Calculated properties

Compound, Space group, Case, Theory, Remark, Result, experimental value
lithium niobium fluoride (Li2NbF6), P-31m, -, r2SCAN, -, volume per atom 10.8 Å³/atom, volume 10.95 Å³/atom (diffraction)
MnNi5 intermetallic, Cmmm, -, PET-OMat-S (machine-learned potential), -, enthalpy of formation -0.07 eV atom⁻¹, -
CoNa5O2S, P4/mmm, -, r2SCAN shifted to the HSE06 gap, -, ordinary refractive index at 589 nm 1.96; n_c(589 nm) 1.79, -
LiNa2PS4, I-42m, -, r2SCAN, -, enthalpy of formation -1.05 eV atom⁻¹, -
HfPtAl intermetallic, P-62m, -, PBEsol+SOC, -, plasma frequency 2.9 eV; rms Fermi velocity 0.32 ×10⁶ m/s; electron–phonon coupling-weighted log-average phonon energy ħω_log 8.6 meV; α²F(ω)/ω-weighted RMS phonon energy 13 meV; λ⟨ω²⟩ 100 meV²; phonon energy at which the cumulative electron-phonon coupling λ(ω) reaches half its total 7.3 meV, -
Y2Cu3AgAl4 intermetallic, P-4m2, -, r2SCAN, -, second-order elastic constant C11 153 GPa; second-order elastic constant C12 57.8 GPa; second-order elastic constant C13 81.5 GPa; second-order elastic constant C33 139 GPa; second-order elastic constant C44 53.0 GPa; second-order elastic constant C66 46.6 GPa, -
zirconium cobalt silicide (ZrCo6Si4), P-6m2, -, r2SCAN, -, ⟨V_Bader⟩(Zr) 13.1 Å^3; ⟨V_Bader⟩(Co) 11.8 Å^3; ⟨V_Bader⟩(Si) 11.3 Å^3, -
zircon-type scandium phosphate, I41/amd, -, PET-MAD-S 1.6 (machine-learned potential), -, volume per atom 10.5 Å³/atom, volume 10.50 Å³/atom (diffraction)
Ba2HoRuO6, Fm-3m, -, r2SCAN, -, square root of the per-axis mean-square displacement (MSD) of Ba at 298 K 0.083 Å; square root of the per-axis mean-square displacement (MSD) of Ho at 298 K 0.057 Å; square root of the per-axis mean-square displacement (MSD) of Ru at 298 K 0.050 Å; square root of the per-axis mean-square displacement (MSD) of O at 298 K 0.091 Å, -
Ag2SbAsSe4, Imma, -, r2SCAN, -, DOS at E_F 0.084 per eV per atom, -
amorphous Te78Se15Ga7, -, -, r2SCAN+rVV10, a learned potential made the glass; this method failed its lab check; its conductivities tend to be low, Allen-Feldman thermal conductivity at 600 K 0.138 W/m·K, -
ruthenium dinitride (RuN2), Pnnm, -, r2SCAN, -, Ru 4d orbital occupancy per atom 6.5; normalized first moment of the occupied Ru 4d projected density of states about E_F -2.28 eV; N 2p orbital occupancy per atom 3.4; normalized first moment of the occupied N 2p projected density of states about E_F -5.51 eV, -
Ba3Sn2O5S2, I4/mmm, -, r2SCAN+rVV10, -, volume per atom 17.8 Å³/atom, -
Ta(110)–Ti-terminated Ti5Si3(10−11) (Mn5Si3 structure) interface, -, -, r2SCAN+rVV10, -, interfacial cleavage energy 4.26 J/m²; work of adhesion (capped at twice the metal surface energy) 4.26 J/m²; equilibrium wetting angle θ_eq 61 degrees; film–substrate separation 1.81 Å, -
Hg3AsSe4I, P63mc, -, r2SCAN+rVV10, -, As–Se nearest-neighbor distance 2.42 Å; Hg–Se nearest-neighbor distance 2.59 Å; Hg–I nearest-neighbor distance 3.18 Å, -
ordered WSe0.5Te1.5, P21/m, -, HSE12s, -, calculated energy band gap 1.15 eV, -
V3NP, I4/mcm, -, MACE-MPA-0 (machine-learned potential), -, enthalpy of formation -0.80 eV atom⁻¹, -
Ba2LaZn2TaO8, P4/mmm, -, r2SCAN, -, splitting of the top two valence bands 0.06 eV, -
HI2, C2/m, -, r2SCAN+rVV10, -, calculated energy band gap 0.00 eV, -
Ti2Si, I4/mcm, -, r2SCAN, -, "√⟨v_F²⟩ 3.60 10⁵ m/s; plasma frequency along the a axis 2.56 eV; plasma energy along the b direction 2.56 eV; ω_p,c 3.88 eV", -
Cu2Al3 intermetallic, P-3m1, "(10-10) face, top layer Al, then CuAl", r2SCAN, -, work function Φ 4.42 eV, -
barium magnesium silicide (BaMg3Si2), C2/m, -, r2SCAN, -, second-order elastic constant C44 44.6 GPa; second-order elastic constant C55 30.9 GPa; second-order elastic constant C66 33.7 GPa; second-order elastic constant C15 -0.9 GPa; second-order elastic constant C25 -5.4 GPa; second-order elastic constant C35 -1.9 GPa, -
PtAu5 intermetallic, Cmmm, under biaxial strain of -2.4% in the (100) plane, EAM (force field), -, lowest q = 0 optical phonon frequency ν_opt (minus sign if imaginary) -27.65 1/cm, -
lanthanum osmium silicide (LaOsSi3), I4mm, -, PBEsol+SOC, -, plasma frequency 3.9 eV; rms Fermi velocity 0.50 ×10⁶ m/s; N_↑(E_F) + N_↓(E_F) 0.42 per eV per atom; λ_e-ph 0.45; electron–phonon transport coupling constant λ_tr 0.46; median phonon energy weighted by α_tr²F(ω)/ω 20 meV, -
Mg14GaBi, Amm2, -, r2SCAN, -, Ga 4s orbital occupancy per atom 1.8; normalized first moment of the occupied Ga 4s projected density of states about E_F -5.81 eV; Ga 4p orbital occupancy per atom 3.1; normalized first moment of the occupied Ga 4p projected density of states about E_F -2.78 eV; Bi 6s orbital occupancy per atom 1.9; normalized first moment of the occupied Bi 6s projected density of states about E_F -11.45 eV, -
lanthanum magnesium niobium nitride (LaMg2NbN4), Pmn21, -, r2SCAN, -, longitudinal piezoelectric e constant maximised over direction 1.12 C/m²; max. longitudinal piezo coefficient d 14.3 pC/N; max. shear d coefficient 18.3 pC/N; magnitude of the hydrostatic piezoelectric strain constant 1.2 pC/N; maximum g_33 over all directions 89.3 mV m/N; highest thickness coupling coefficient k_t² 5.3 %, -
VWFe, P4/nmm, -, r2SCAN+SOC, -, vanadium orbital moment m_orb for S ∥ c -0.039 Bohr magnetons; orbital moment μ_L of V for spins parallel to the a axis -0.046 Bohr magnetons, -
Ta2Ce2O7Cl2, C2/m, -, r2SCAN+U, -, CBM effective mass 2.80 mₑ, -
potassium bismuth titanium oxide (KBiTi2O6), I4mm, "temperature: 300, bands: hse06, carriers: holes, doping: 19", strained cells' stresses (r2SCAN), -, longitudinal elastic modulus (AMSET input) 109 GPa, -
Sc3Ni2Rh, P4/mmm, -, r2SCAN, -, V_zz at the Ni nucleus 0.20 ×10²¹ V/m²; η_Q(Ni) 0.00; size of the Ni NMR quadrupolar coupling C_Q 0.777 MHz; highest NQR transition frequency for Ni 0.389 MHz; V_zz at the Rh nucleus 2.35 ×10²¹ V/m²; η_Q(Rh) 0.00, -
amorphous Ti0.3333O0.6667, -, -, r2SCAN+rVV10, a learned potential made the glass, minimum thermal conductivity at 300 K (Cahill-Pohl model) 1.2 W/m·K; Cahill-Pohl minimum thermal conductivity at high temperature 1.5 W/m·K; v_L 6.55 km/s; v_T 3.47 km/s, -
TiW, Cmmm, -, r2SCAN, -, B_0 199 GPa, -